DFT results

MgCd$_2$C$_3$N$_6$ in C2/m by DFT (r2SCAN) => longitudinal speed of sound in a polycrystal 5.788 km/s, transverse speed of sound in a polycrystal 2.575 km/s, elastic Debye temperature 373.5 K
MgAlNS in P4/mmm by PET-OMat-S+D3(BJ) (machine-learned potential) => shear modulus (Hill average) 99.95 GPa, Young's modulus (Hill average) 237.6 GPa, elastic constant C11 285.0 GPa, elastic constant C12 45.96 GPa, elastic constant C13 62.68 GPa, elastic constant C33 234.1 GPa
BaGe$_2$ in P-3m1 by DFT-PBEsol => volume 27 Å³ per atom; vs lab value: BaGe2 (I41/amd): volume = 27.93 Å³/atom (diffraction)
La3Ir0.5Ta0.5O7 in Cmcm, random alloy by DFT (r2SCAN) => formation energy -3.3 eV per atom
Al$_4$N$_3$Sb in Pmm2 by DFT (r2SCAN) => lowest optical phonon at the zone centre (negative if imaginary) 113.4 cm⁻¹
Pmmn CuTe(001) on P63/mmc Mg(10-11) by r2SCAN+rVV10 => work of separation 0.723 J/m², shortest distance across 2.90 Å, contact potential 0.708 eV
Rb$_5$SiO$_4$(OH) in C2/m by DFT (r2SCAN) => energy above hull 0.0 meV/atom, cohesive energy 4.05 eV/atom, density 3.90 g/cm³
La$_2$Sc$_2$Sn$_2$O in I4/mmm by DFT (r2SCAN) => absorption of a small sphere in water (400 to 700 nm) 16 μm²/μm³, absorption of a small sphere in water (700 to 1350 nm) 5.5 μm²/μm³